Computed values

YAuSn (P63mc)
functional: r²SCAN
average volume per atom: 23.5 Å³ per atom
measured: volume 22.87 Å³/atom (diffraction)

zinc-blende MnO, transition: Néel
functional: r²SCAN linear response, mean field
molecular-field Néel point from a linear-response calculation: 470 K

RhAsO4 (Cmcm)
functional: r²SCAN
net spin moment: 0.00 μB/atom

CsBi(SO4)2 (P321)
functional: r²SCAN+rVV10
average volume per atom: 16.7 Å³ per atom

Ti2CN (R-3m)
functional: MACE-MPA-0 (machine-learned potential)
formation energy: -1.37 eV per atom

Cu5Fe2Cr3O10 (C2/m)
functional: HSE
average volume per atom: 11.1 Å³ per atom

polar orthorhombic HfO2 (Pca21), uniaxially strained by +2% along [100]
functional: GGA-PBEsol
total (electronic + ionic) dielectric constant: 22.2
measured: HfO2 (orthorhombic ferroelectric, Pca21): static permittivity 30 (approximate value, polycrystalline film)

HfAu4 (I4/m)
functional: PBEsol with the coupling to phonons
γ: 3.34 mJ/(mol K²)

Rb2KTiOF5 (I4)
functional: r²SCAN
net spin moment: 0.00 μB/atom

Mo2N (P63/mmc)
functional: r²SCAN
formation energy: -0.34 eV per atom
measured: Mo2N (phase not stated): formation enthalpy -19.5 kcal/mol (298 K)

LaI (P63/mmc)
functional: GGA-PBEsol
compression modulus: 52 GPa

Ni8Pd4Te5 (I4/m)
functional: r²SCAN
net spin moment: 0.00 μB/atom

hexagonal close-packed Ag, initial structure: hcp
functional: optB86b-vdW
average volume per atom: 17.2 Å³ per atom
measured: volume 17.81 Å³/atom (diffraction)

YPt2Al2 (I4/mmm)
functional: r²SCAN, from the optical spectrum
conduction-electron plasma energy: 6.28 eV

YAlSe3 (Pm)
functional: at 0 K, r²SCAN+rVV10
max. clamped EO coefficient r_ij: 3.58 pm/V
clamped Pockels figure of merit n³r maximised over direction: 42.7 pm/V
maximum clamped n³r/ε (ε along the applied field): 3.39 pm/V

RuNiSi2 (P4/mmm)
functional: r²SCAN
min. optical phonon freq. at Γ (imag. as negative): 123.0 cm^-1

alpha-RuP4 (P21/c)
functional: PET-OMAD
(∂P/∂T)_V at room temperature (MLIP): 2.62 MPa/K

LaAuCdAs2 (P2/m)
functional: r²SCAN+rVV10
average volume per atom: 23.8 Å³ per atom

TiV2B6 (R-3m)
functional: WC
remark: doubtful: it includes the strain energy of another functional's geometry
TiB2–VB2 mixing energy (P6/mmm endmembers as reference): 4.552 meV/atom

HfNiSi (Pnma)
functional: GGA-PBE
net spin moment: 0.00 μB/atom

In2GaAs2Sb (I-4m2)
functional: MACE-MPA-0 (machine-learned potential)
formation energy: -0.20 eV per atom

TaMo2 (I4/mmm)
functional: r²SCAN
average volume per atom: 16.3 Å³ per atom

SnSi5Ge6 (Pm), applied [010]–[100] shear of +5.4%
functional: HSE
calculated VBM–CBM gap: 0.49 eV

TaSbS2 (P-6m2)
functional: r²SCAN
formation energy: -0.84 eV per atom

K4Mn3H2S6 (C2)
functional: r²SCAN
crystallographic density D_x: 2.58 g cm⁻³
E_compound − E_competing phases: 23 meV/atom
cohesive energy (E_coh): 3.49 eV per atom

P4O6S4 (I-4c2)
functional: r²SCAN+rVV10
net spin moment: 0.00 μB/atom

KTlCl2 (P4/mmm)
functional: GGA-PBE
total (electronic + ionic) dielectric constant: 14.6

Ga2AlN3 (P-3m1), on the lattice of Sc2AlN3
functional: HSE
calculated minimum direct energy gap: 3.013 eV
measured: Ga2AlN3 (alloy, P63mc): band gap 4.09 eV (film, photoluminescence peak)

KZnP (P63/mmc)
functional: r²SCAN
average volume per atom: 24.2 Å³ per atom
measured: volume 24.48 Å³/atom (diffraction)

TaW4S (P4/nmm)
functional: r²SCAN+rVV10
net spin moment: 0.00 μB/atom

C40 VSi2
functional: GGA-PBEsol
compression modulus: 188 GPa
measured: bulk modulus 167.2 GPa (single crystal, Hill average of measured single-crystal elastic constants)

ScTeI (Pmmn)
functional: G₀W₀@r²SCAN (with r²SCAN's spin-orbit coupling added)
calculated smallest direct gap from G0W0 with spin-orbit coupling: 1.75 eV
calculated difference between the direct and fundamental band gaps (G0W0+SOC): 0.03 eV